NiPtF6 (No. 148), (10-14) slab, top layer a half layer of F, then a half layer of F and NiPtF2
functional: r2SCAN+U
shift of the outer F atoms toward the vacuum, relative to the slab midplane: -0.03 Å

LaZnGa (No. 194)
functional: PET-OMat-S (machine-learned potential)
ΔEf: -0.54 eV/atom

Y2RhGa3 (No. 8)
functional: r2SCAN
G-modulus: 43.2 GPa
E: 112 GPa
Poisson ratio (ν): 0.30
ρ: 6.89 g/cm3
hydrostatic bulk modulus: 91.8 GPa
universal anisotropic index: 0.47

BiCuS (No. 1)
functional: r2SCAN
average frequency weighted by the Bi partial VDOS: 71 1/cm
average frequency weighted by the Cu partial VDOS: 113 1/cm
average frequency weighted by the S partial VDOS: 238 1/cm

Ba2AgSn7 (No. 115)
functional: r2SCAN
width of the photon-energy range with hyperbolic dispersion: 0.35 eV
⟨ε2^inter⟩ (800–2500 nm): 28

LaZrNi2 (No. 123)
functional: r2SCAN
optical absorption per unit volume of a small spherical particle in water between 400 and 700 nm: 16 μm²/μm³
optical absorption per unit volume of a small spherical particle in water between 700 and 1350 nm: 6.3 μm²/μm³

RbCdClBr2 (No. 11)
functional: PET-OMAD-S (machine-learned potential)
lowest q = 0 optical phonon frequency ν_opt (minus sign if imaginary): 36.23 1/cm

C10H8Cl2Fe (No. 15)
functional: r2SCAN+rVV10
volume per atom: 10.4 Å3/atom
measured: volume 10.85 Å³/atom (173 K, diffraction)

Mg3Ir2ZnSi2 (No. 156), Cd substituting for Mg (Cd_Mg) (next to 4 Ir, 4 Mg and 3 Si), 1/12 substitution
functional: optB88-vdW
remark: doubtful: it includes the strain energy of another functional's geometry
substitution energy E_sub: 0.67 eV

Cs2PtC2 (P-3m1), Cs vacancy, in the growth that favours it most
functional: r2SCAN with HSE06 band edges
formation energy (EF = Eg/2): 1.17 eV

LaCeGeSi (No. 38)
functional: r2SCAN
ρλ along the worst axis: 31.6 ×10⁻¹⁶ Ω m²
transport spin polarization: -28 %

Ge2SeS (Pmc21)
functional: r2SCAN+D4
vacuum-level shift from one side of a freestanding layer to the other: 0.00 eV

Bi6ScNb3O18 (No. 1)
functional: r2SCAN shifted to the HSE06 gap
n at 589 nm along the indicatrix axis 33° from the crystallographic c axis: 2.35
index of refraction at 589 nm along a principal axis tilted 32° from b: 2.38
589 nm refractive index along an indicatrix axis inclined at 8° to a: 2.42

CsSnP (No. 160)
functional: MACE-MPA-0 (machine-learned potential)
ΔEf: -0.34 eV/atom

Sc4GeSe2 (No. 63)
functional: r2SCAN
ΔEf: -1.32 eV/atom

Ba2GaSbS5 (No. 62), temp. 300 K
functional: r2SCAN+rVV10
50% quantile of the κL-weighted phonon frequency distribution: 31 1/cm
90% quantile of the κL-weighted phonon frequency distribution: 64 1/cm

SbAsO4 (P21/m), electrons
functional: HSE06 with spin–orbit coupling
S at carrier concentration 1e+18 cm⁻³ and T = 600 K: -712 μV K⁻¹
S at carrier concentration 1e+19 cm⁻³ and T = 600 K: -514 μV K⁻¹
S at carrier concentration 1e+20 cm⁻³ and T = 600 K: -319 μV K⁻¹
S at carrier concentration 1e+21 cm⁻³ and T = 600 K: -145 μV K⁻¹

AgZn2AlSe4 (I-42m), Zn vacancy
functional: r2SCAN with HSE06 band edges
remark: further charges may be stable
ε(0/2+) − Ev: 0.07 eV
Ec − ε(0/2+): 2.14 eV
ε(2−/−) − Ev: 1.06 eV
Ec − ε(2−/−): 1.15 eV

Zr3Ir (No. 121), (112) slab
functional: r2SCAN
E_surf: 1.79 J/m²

Ca2Pt4GaSn3 (No. 115)
functional: r2SCAN
intraband plasma frequency: 4.63 eV
root-mean-square Fermi velocity: 6.20 ×10⁵ m/s
interconnect figure of merit ρλ: 14.6 ×10⁻¹⁶ Ω m²
minimum unscreened plasma frequency: 2.45 eV
ωp,max: 5.40 eV
product of resistivity and electron mean free path along the most favourable axis: 10.9 ×10⁻¹⁶ Ω m²

LiLaTh2N4 (No. 63)
functional: r2SCAN
r²SCAN energy gap without spin-orbit interaction: 0.92 eV

CdGaAlTe4 (No. 82)
functional: r2SCAN shifted to the HSE06 gap with spin–orbit coupling
refractive index at 589 nm (E ⊥ c): 3.22
nc(589 nm): 3.29

Pb7SeCl12 (No. 148)
functional: HSE06
calculated energy gap: 3.36 eV

La9Ru4In5 (No. 139), (101) slab, top layer La, then Ru
functional: r2SCAN
work function φ: 2.30 eV